| Compound | Space group | System | experiment | Method | Remark | Result |
|---|---|---|---|---|---|---|
| Ir3Zn2Si (iridium zinc silicide) | Cmmm, orthorhombic | - | - | DFT (r2SCAN) | - | shortest Ir–Si distance 2.50 angstrom; shortest Ir–Zn distance 2.55 angstrom |
| Ca3Hg2In | P4/mmm | - | - | DFT (r2SCAN) | - | formation energy from the elements -0.60 eV/atom |
| ZrNb2O7 (zirconium niobium oxide) | Ima2, orthorhombic | - | - | r2SCAN+rVV10 | - | ρ 5.25 g/cc; decomposition energy (negative if stable) 47 meV per atom; cohesive energy E_c 7.09 eV/atom |
| KGdTeSe | R3m | - | - | r2SCAN+rVV10 | - | formation energy from the elements -1.82 eV/atom |
| Hf-Ni-Pt-Zn compound HfNiPtZn | I-4m2, tetragonal | - | - | DFT (r2SCAN) | metallic, and in good metals electrons carry most of the heat | ratio of bulk to shear moduli (K/G) 3.47; longitudinal sound velocity 4.27 km/s; shear wave velocity 1.95 km/s; Debye-averaged speed of sound 2.20 km/s; Debye temperature 266 K; minimum lattice thermal conductivity κ_min 0.75 W/(m·K) |
| SSe4Sn6Te | P3m1, trigonal | - | - | PET-OMat-S (machine-learned potential) | - | lowest ω_opt(Γ) (< 0 if imaginary) 24.21 cm⁻¹ |
| film of rock-salt LiI(100) on cubic SiGe(110) | - | - | - | r2SCAN+rVV10 | - | work of interfacial separation 0.32 J/m2; minimum interfacial distance 2.64 angstrom; interface dipole barrier -1.06 eV |
| MnSnF6 (manganese tin fluoride) | P-1, triclinic | - | MnSnF6 (R-3): volume = 14.93 Å³/atom (diffraction) | DFT (PBEsol) | - | volume 15.4 Å3/atom |
| Zr–Si–Hf–O glass (23 at.% Zr, 8.3 at.% Si, 2 at.% Hf and 66.7 at.% O) | - | - | - | r2SCAN with HSE06's shift | a learned potential made the glass | theoretical band gap energy by the Tauc method 5.262 eV; refractive index n at λ = 633 nm 2.044 |
| BaLa2O4 | Cmcm | - | - | DFT (r2SCAN) | - | conduction-band effective mass along a 0.57 m_0; electron effective mass along b 0.74 m_0; conduction-band effective mass along c 1.2 m_0 |
| C4H9P7 | P21/m | - | - | HSE12s | - | theoretical energy gap 0.00 eV |
| CsLuMo2O8 (cesium lutetium molybdenum oxide) | P-3m1, trigonal | - | - | r2SCAN shifted to the HSE06 gap | - | refractive index extrapolated to infinite wavelength 1.78; high-frequency dielectric constant 3.17; n at 589 nm 1.82; static electronic birefringence 0.031; birefringence value (Δn) at λ = 589 nm 0.032; V_d 31 |
| Mn(H2PO4)2·2H2O | P2_1/c, monoclinic | - | - | r2SCAN+U+rVV10 | - | volume 9.1 Å3/atom |
| ScIn2Cl5 (scandium indium chloride) | C2/c, monoclinic | - | - | r2SCAN+rVV10, without spin-orbit coupling, over all directions | - | electron band mass 2.07 m_0 |
| GaGeSb | P-3m1 | - | - | DFT (PBEsol) | - | lowest ω_opt(Γ) (< 0 if imaginary) 39.76 cm⁻¹ |
| CaCuGe (calcium copper germanide) | P-6m2, hexagonal | on the lattice of SrCuGe | - | DFT (PBEsol) | - | bulk resistivity at room temperature 21.0 μΩ·cm |
| LaPd4As2 (lanthanum palladium arsenide) | Cmmm, orthorhombic | - | - | DFT (r2SCAN) | - | formation energy from the elements -0.77 eV/atom |
| SrSnO3 | Imma | - | - | DFT (r2SCAN) | - | ω_LO,max 748 cm⁻¹ |
| RhPt6Au | C2/m | - | - | DFT (r2SCAN) | - | D(E_F) with spin-orbit interaction 1.34 per eV per atom |
| Tl2CrF6 (thallium chromium fluoride) | P-3m1, trigonal | - | - | r2SCAN+U | - | magnitude of m_s(Cr) with SOC 1.64 μB |
| Pt-Pd-Zn compound Pt5PdZn4 | P4/mmm, tetragonal | (101) surface plane, 11.1 Å film | - | hybrid DFT (HSE06) | - | DOS within ~0.2 eV of E_F 0.332 states/eV per atom |
| Mg3ZnSe3Te | Pm | - | - | PET-OMat-S (machine-learned potential) | - | Hill-averaged shear modulus G_H 16.55 GPa; VRH-averaged elastic modulus E 44.10 GPa; isotropic Poisson ratio (VRH) 0.333; polycrystalline P-wave velocity 4.188 km/s; transverse acoustic velocity v_T in polycrystalline form 2.097 km/s; θ_D from elastic constants 231.4 K |
| Y2Si3 | Cmcm | - | - | DFT (r2SCAN) | - | mean Bader basin volume V_Bader of Y 16.2 Å^3; mean Bader basin volume V_Bader of Si 22.6 Å^3 |
| Mo3O14P2Pb | P2_1/m, monoclinic | - | - | r2SCAN+U | - | energy above hull (E_hull) 5 meV per atom; ρ 4.86 g/cc; E_form (SOC) -2.115 eV/atom |